At the r2SCAN meta-GGA level, TaCo5Al4 (P4/mmm, No. 123) shows a lattice constant a of 2.795 Å, a lattice constant c of 15.04 Å, a density of 8.249 g/cm³, a mean distance to the nearest neighbour of 2.454 Å and a shortest distance between two atoms of 2.426 Å.

According to r2SCAN meta-GGA, a gold atom occupying a molybdenum lattice site (AuMo) in ZrMoSi (Pnma, No. 62) (12.5% Au-doped) has a lattice constant a of 6.964 Å, a lattice constant b of 3.581 Å, a lattice constant c of 8.168 Å, a mean distance from the doped site to its 6 nearest neighbours of 2.722 Å and a change in volume per atom of 0.619 %.

According to r2SCAN meta-GGA, copper indium ditelluride (CuInTe2) (I-42d, No. 122) (remark: doubtful: the k-mesh, or the interpolation on it, may be too coarse) has a lattice constant a of 6.265 Å and a lattice constant c of 12.38 Å. Experiment gives CuInTe2 (I-42d) a = 6.179, c = 12.36 Å.

According to PBE0, YCu2 (Imma, No. 74) has a lattice constant a of 4.310 Å, a lattice constant b of 6.869 Å and a lattice constant c of 7.379 Å. When it is measured, a = 4.308, b = 6.891, c = 7.303 Å (diffraction, on the paper's own axes).

At the r2SCAN meta-GGA level, Ta5Mo3 (P4/mmm, No. 123) shows a lattice constant a of 3.228 Å, a lattice constant c of 13.03 Å, a density of 14.59 g/cm³ and a mean distance to the nearest neighbour of 2.767 Å.

At the r²SCAN+D4 level, epsilon-Cu3Sn (Cmcm, No. 63) shows a lattice constant a of 5.455 Å, a lattice constant b of 47.584 Å and a lattice constant c of 4.262 Å. When it is measured, a = 5.519, b = 47.768, c = 4.332 Å (293 K, diffraction, on the paper's own axes).

According to r2SCAN meta-GGA, δ-Pd2Al3 (P-3m1) (at 3 GPa) has a lattice constant a of 4.181 Å, a lattice constant c of 5.144 Å, a density of 6.264 g/cm³, a mean distance to the nearest neighbour of 2.517 Å, a shortest distance from Al to its first shell of neighbours of 2.510 Å and a longest distance from Al to its first shell of neighbours of 3.026 Å. Experimentally, Pd2Al3 (P-3m1) at ambient pressure has a = 4.21, c = 5.15 Å and a density of 6.132 g/cm³ (X-ray).

At the DFT (PBEsol) level, Fe3Co2PdNi6 (Pmm2, No. 25) shows a lattice constant a of 3.529 Å, a lattice constant b of 3.532 Å, a lattice constant c of 10.57 Å, a density of 9.375 g/cm³ and a mean distance to the nearest neighbour of 2.456 Å.

According to r2SCAN meta-GGA, perovskite lutetium nickelate (Pnma, No. 62) has a lattice constant a of 5.490 Å, a lattice constant b of 7.298 Å, a lattice constant c of 5.085 Å, a density of 9.182 g/cm³, a mean distance to the nearest neighbour of 1.978 Å and a shortest distance from Ni to its first shell of neighbours of 1.919 Å.

At the r2SCAN meta-GGA level, Sr2IrRuFe2Si4 (C222) shows a lattice constant a of 5.758 Å, a lattice constant b of 10.65 Å, a lattice constant c of 5.760 Å, a density of 6.513 g/cm³ and a mean distance to the nearest neighbour of 2.523 Å.

According to DFT (PBEsol), Ti2FeIrCo2Al2 (P-4m2) has a lattice constant a of 4.122 Å, a lattice constant c of 5.877 Å, a density of 8.575 g/cm³ and a mean distance to the nearest neighbour of 2.509 Å.

At the HSE06 hybrid DFT level, akimotoite (MgSiO3) (R-3) (-1.5% uniaxial strain along [1-100]) shows a lattice constant a of 4.677 Å, a lattice constant c of 13.58 Å, a density of 3.850 g/cm³, a mean distance to the nearest neighbour of 1.801 Å, a shortest distance from Mg to its first shell of neighbours of 1.980 Å and a longest distance from Mg to its first shell of neighbours of 2.180 Å. Experiment gives unstrained MgSiO3 (ilmenite, R-3) a = 4.722, c = 13.56 Å (hexagonal setting, powder X-ray diffraction) and a density of 3.81 g/cm³.

At the HSE06 hybrid DFT level, MgHgZn2Se4 (P-4m2, No. 115) ((001) biaxial strain, ε = -1.5%) shows a lattice constant a of 4.088 Å, a lattice constant c of 12.04 Å, a density of 5.542 g/cm³, a mean distance to the nearest neighbour of 2.507 Å, a shortest distance from Mg to its first shell of neighbours of 2.561 Å and a longest distance from Mg to its first shell of neighbours of 2.561 Å.

At the r2SCAN meta-GGA level, HfZr5C4 (C2/m, No. 12) shows a lattice constant a of 14.40 Å, a lattice constant b of 3.331 Å, a lattice constant c of 6.666 Å, a density of 7.303 g/cm³, a mean distance to the nearest neighbour of 2.283 Å and a β of the conventional cell of 103.9 °.

At the DFT (PBE) level, eulytine-type bismuth orthogermanate shows a lattice constant a of 10.706 Å. In experiments on it, a = 10.527 Å (eulytite type).

According to r2SCAN meta-GGA, a nitrogen atom occupying an oxygen lattice site (NO) in lanthanum yttriate (LaYO3) (P6/mmm, No. 191) (1-in-18 replacement) has a lattice constant a of 6.133 Å, a lattice constant c of 6.362 Å, a mean distance from the doped site to its 4 nearest neighbours of 2.431 Å and a change in volume per atom of 0.829 %.